- Ba5Ni in Cm: r²SCAN ⟨q_Bader⟩(Ba) 0.35 e, ⟨q_Bader⟩(Ni) -1.77 e
- GaICl6 in #4: r2SCAN+rVV10 volume per atom 28.4 Å^3/atom
- P-3m1 PdTe2(0001) on P63/mmc WSe2(0001): r2SCAN+rVV10 with HSE06 band edges (remark: this method failed a lab check: a barrier's change between two metals on one substrate) E_c − E_F at the interface 1.06 eV, E_F − E_v at the interface 0.36 eV
- RbMnPaS3 in Cmcm: r2SCAN+rVV10 rubidium 4p occupation number per atom 6.0, band center ε_4p − E_F of occupied Rb states -12.23 eV, manganese 3d occupation number per atom 5.5, band center ε_3d − E_F of occupied Mn states -3.01 eV, protactinium 6d occupation number per atom 2.7, protactinium 5f occupation number per atom 1.8
- Ba2SrIn3 intermetallic in #65: r²SCAN Sr–In nearest-neighbor distance 3.45 angstrom, Ba–In nearest-neighbor distance 3.54 angstrom
- CaAs in P63/mmc: r2SCAN+rVV10 density of states at the Fermi level 0.23 per eV per atom
- lithium indium diselenide in #26: HSE06 theoretical energy gap 2.30 eV; vs experiment: LiInSe2 (Pna21): band gap 2.83 eV (300 K, UV-vis-NIR transmission)
- Zn(O2)Cl2 in #2: r2SCAN+rVV10 shifted to the HSE06 gap refractive index in the long-wavelength limit 1.67, high-frequency dielectric constant ε_∞ 2.80, optical constant n at 589 nm 1.69, zero-frequency electronic birefringence Δn(0) 0.105, 589 nm birefringence 0.109, Abbe number V_d 50
- Rb3Tl2I5 (rubidium thallium iodide) in #12, rubidium-site barium, on the 4i (0.2, 0, 0.8) site: r2SCAN+rVV10 with HSE06 band edges (remark: further charges may be stable) E_ZPL (hole capture, initial charge 0) 3.14 eV, reorganization energy for hole capture by the q = 0 defect 1.00 eV, ⟨ħω⟩ (h⁺ capture, initial q = 0) 6 meV, lower bound to the Huang-Rhys S factor for hole capture at a centre in charge state 0 168.1, classical barrier for nonradiative hole capture in charge state 0 1.16 eV, PL peak position for radiative hole capture by the 0 charge state 2.15 eV
- ordered Ni3In0.5Al0.5 in #123: r²SCAN ε_2^inter(0.5 eV) 36, ε_2^inter(0.75 eV) 60, ε_2^inter(1 eV) 57, ε_2^inter(1.25 eV) 51, ε_2^inter(1.5 eV) 39, ε_2^inter(2 eV) 22
- W2Mo intermetallic in #69: r²SCAN electric field gradient V_zz at W -1.55 ×10²¹ V/m², asymmetry parameter η of the W EFG tensor 0.76, electric field gradient V_zz at Mo 1.20 ×10²¹ V/m², asymmetry parameter η of the Mo EFG tensor 0.90, absolute value of eQV_zz/h at the molybdenum nucleus 0.639 MHz, highest zero-field quadrupole resonance frequency of the Mo nuclei 0.172 MHz
- tungstenite (tungsten disulfide) in #194: rev-vdW-DF2 interlayer slip barrier per unit area 2.70 meV Å⁻², sliding energy barrier (higher value if there are two interlayer gaps) 2.70 meV Å⁻²